Simulation summary

| Crystal | Space group | Case | Functional | Result | experiment |
|---|---|---|---|---|---|
| AcTeSe | Immm | - | r2SCAN+rVV10 | net magnetic moment μ 0.00 μ_B/atom | - |
| MgGeN2 | R3m | - | HSE06@PBE | theoretical Eg^dir 1.451 eV | MgGeN2 (Pna21): band gap = 4.28 eV (film, optical transmittance) |
| Pt2SrGe2 | I4/mmm | - | DFT (r2SCAN) | D_calc 10.41 g/cm^3; energy relative to competing phases 33 meV per atom; cohesive energy (E_coh) 5.01 eV per atom; DOS at EF 0.47 per eV per atom | - |
| ordered Mg0.5Zn0.5O | R-3m | Bi on the Zn site, 1 of 8 replaced | PET-OMat-S (machine-learned potential) | substitution energy E_sub 3.76 eV | - |
| ordered In0.5Ga0.5S | P-3m1 | - | HSE06@PBE | theoretical energy band gap 1.79 eV | - |
| PbI4 | R-3m | - | rev-vdW-DF2 | net magnetic moment μ 0.00 μ_B/atom | - |
| stannite-type FeCu2GeS4 | - | - | DFT (r2SCAN) | maximum local magnetic moment 3.21 Bohr magnetons; saturation magnetisation μ_0M_s 0.00 T; E(lowest non-FM order) − E(FM) -14 meV per magnetic atom | ordered moment = 3.5 μB (for Fe, 4.2 K, powder neutron diffraction) |
| SrMg2N2 | P-3m1 | +1.6% uniaxial strain along [11-20] | r2SCAN+D4 | theoretical energy band gap 2.38 eV | - |
| NiSi3P4 | I-42m | -4.5% biaxial strain in (001), no Poisson relaxation | DFT (PBEsol) | energy relative to the unstrained structure 62.24 meV per atom; average of the two in-plane principal stresses (tension taken as positive) -14.12 GPa | - |
| InRbTe2 | I4/mcm | - | DFT (PBEsol) | single-crystal elastic constant C13 8.04 GPa; single-crystal elastic constant C33 49.08 GPa; single-crystal elastic constant C44 9.21 GPa; VRH Poisson's ratio 0.252; longitudinal sound velocity vl (polycrystalline) 2.450 km s⁻¹; aggregate shear-wave velocity VS 1.412 km s⁻¹ | - |
| AlLiS2 | P41212 | - | DFT (r2SCAN) | net magnetic moment μ 0.00 μ_B/atom | - |
| ZnAu2Hf | Fm-3m | - | DFT (r2SCAN) | average volume per atom 17.5 Å^3/atom | - |